Calculated properties

Crystal & Symmetry & Case & expt. & Functional & Cell volume per atom [Å3/atom] \\
\hline
tungsten & #229 & biaxially strained by -1% in the (001) plane & unstrained W (Im-3m): volume 15.85 Å³/atom (diffraction) & r2SCAN meta-GGA & 15.7 \\
omega-phase titanium & - & under 4 GPa pressure & Ti (P63/mmc) at ambient pressure: volume 17.64 Å³/atom (diffraction) & MEAM (force field) & 17.1 \\
Zr3Al & Pm-3m & - & volume 21.18 Å³/atom (diffraction) & EAM (force field) & 22.4 \\
AsNaSe₂ & #9 & - & AsNaSe2 (Pc): volume 25.47 Å³/atom (100 K, diffraction) & rev-vdW-DF2 & 26.0 \\